Calculated properties

Within vdW-DF2, YGaH₆ (R3̄m) is found to have a heat of formation of 0.04 eV/atom.
Within r2SCAN, Mg₅PdAg₆ (Immm) is found to have an unscreened plasma energy of the conduction electrons of 6.84 eV, a lowest of the three principal unscreened plasma energies of 6.38 eV, a lowest plasmon energy of 8.43 eV, a quasi-static Q_LSPR (−ε1/ε2) at 633 nm of 1.9, a fraction of incident sunlight absorbed by an opaque specimen of 18 % and a daylight transmittance of a 10 nm film of 37 %.
Within DD-RSH-CAM, Te on the Hg site (TeHg) in ordered Hg₀.₂₅Cd₀.₇₅Te (I4̄2m) (remark: further charges may be stable) is found to have a (2+/+) double donor level above the valence band of 0.25 eV, a (2+/+) double donor level below the conduction band of 1.22 eV, a (+/0) donor level above the valence band of 0.51 eV, a (+/0) donor level below the conduction band of 0.96 eV, a (0/2-) transition level above the valence band of 1.38 eV and a (0/2-) transition level below the conduction band of 0.09 eV.
Within r²SCAN+rVV10, amorphous Si38H35N27 at 2.098 g/cm³ (remark: a learned potential made the glass) is found to have a Born effective charge averaged over H atoms of -0.44 e, a Born effective charge averaged over N atoms of -2.52 e and a Born effective charge averaged over Si atoms of 2.20 e.
C on N's site in Mg8B5N10I (Imma) (site 16j at 0.14 0.12 0.1) was studied in r²SCAN with HSE06 band edges, where its (0/-) acceptor level above the valence band equals 2.09 eV and its (0/-) acceptor level below the conduction band equals 1.84 eV.
Within LDA, CdZn4SSe4 (I-4m2) is found to have an effective mass of electrons of 0.09 m_e.
Within r2SCAN, Gd₃Ni₂ (C2/m) is found to have a volume dependence of the magnetic moment, ∂ln m/∂ln V of 0.27 and a bulk modulus B of 55.1 GPa.
Ba₃HfSn₂O₉ (P3̄m1) was studied in r2SCAN, where its ε_inf equals 4.24, its ionic part of the relative permittivity equals 16.7, its RI equals 2.06, its optical birefringence equals 0.001, its below-gap reflectance equals 0.120 and its electronic polarizability αe equals 26.5 Å³ per formula unit.
rock-salt rubidium hydride was studied in r²SCAN+rVV10, where its B0 equals 13 GPa. In experiments on RbH (Fm-3m), the bulk modulus is 10 GPa (powder, high-pressure X-ray diffraction).
CaScGa₃ (Cmcm) was studied in r2SCAN, where its imaginary part of the interband dielectric function at 0.5 eV equals 45, its imaginary part of the interband dielectric function at 0.75 eV equals 21, its imaginary part of the interband dielectric function at 1 eV equals 19, its imaginary part of the interband dielectric function at 1.25 eV equals 23, its imaginary part of the interband dielectric function at 1.5 eV equals 22 and its imaginary part of the interband dielectric function at 2 eV equals 16.
Within r2SCAN, ScPdGa4 (Cmcm) is found to have a reflectance at 450 nm of 62 %, a reflectance at 550 nm of 64 %, a reflectance at 633 nm of 63 % and a reflectance at 650 nm of 63 %.
SnHgS₂ (P3̄m1) was studied in AM05 (remark: doubtful: the gap is so narrow that the bands may be inverted), where its effective mass of electrons equals 0.38 m_e.
Cs₂CoNpO₆ (I4/mmm) was studied in r²SCAN+U, where its energy separation to the next valence band of the same spin equals 0.08 eV.
Fe₃OF₅ (P2₁) was studied in r²SCAN+U shifted to the HSE06 gap, where its refractive index n for 589 nm light polarised at 28° to the c axis equals 1.74, its refractive index nb at 589 nm equals 1.78 and its refractive index for 589 nm light polarised at an angle of 29° to the a-axis equals 2.05.
BaAs₂P (C2/m) (T = 600 K) was studied in r²SCAN+rVV10, where its 3rd-order/2nd-order force ratio in percent for thermal displacements with classical statistics equals 26, its four-phonon share of heat-carrying phonon scattering in per cent equals 11 and its Wigner coherence term as a percentage of total κL equals 10.
ZrAuCu₂Ni₂ (Imm2) was studied in PBEsol, where its calculated Eg equals 0.00 eV.
Within HSE06, La5AgS8 (I-4) (-0.8% biaxial strain in the (100) plane) is found to have a calculated Eg of 2.51 eV.
Within SG4, AlCu (I4₁/amd) is found to have a cell volume per atom of 13.2 Å3/atom. Measurements on AlCu (C2/m) find a volume of 14.03 Å³/atom (diffraction).
Within HSE06, Ta₃Co₂Rh₃ (Cmmm) is found to have a calculated Eg of 0.00 eV.
Within r2SCAN, Pd5Pt4Ga4 (I4/m) is found to have an orbital-resolved DOS at EF for Pd 4d (eV⁻¹ per Pd atom) of 0.26, an orbital-resolved DOS at EF for Pt 5d (eV⁻¹ per Pt atom) of 0.37, an orbital-resolved DOS at EF for Ga 4s (eV⁻¹ per Ga atom) of 0.065 and an orbital-resolved DOS at EF for Ga 4p (eV⁻¹ per Ga atom) of 0.28.
Within r2SCAN, Ga₂YB₂N₅ (R3m) is found to have an effective mass of electrons of 0.36 m_e.
MgHf₂Al₃ (P6₃/mmc) was studied in r2SCAN, where its magnetic moment per atom equals 0.10 μ_B/atom.
Within r²SCAN+rVV10, CsNaCeBr₆ (P3̄1c) is found to have a formation energy relative to the convex hull of 52 meV per atom, an E_coh of 3.51 eV/atom and a D_calc of 3.50 g/cm³.
KLuTe2 (P63/mmc) was studied in r²SCAN+rVV10, where its me* (DOS) equals 1.3 m_e, its effective density of states in the conduction band at 300 K equals 3.7e+19 cm^-3, its E_CB2 − E_CB1 equals 0.18 eV, its mh* equals 0.56 m_e, its density of states effective mass of holes equals 1.5 m_e and its effective density of states for holes at T = 300 K equals 4.4e+19 cm^-3.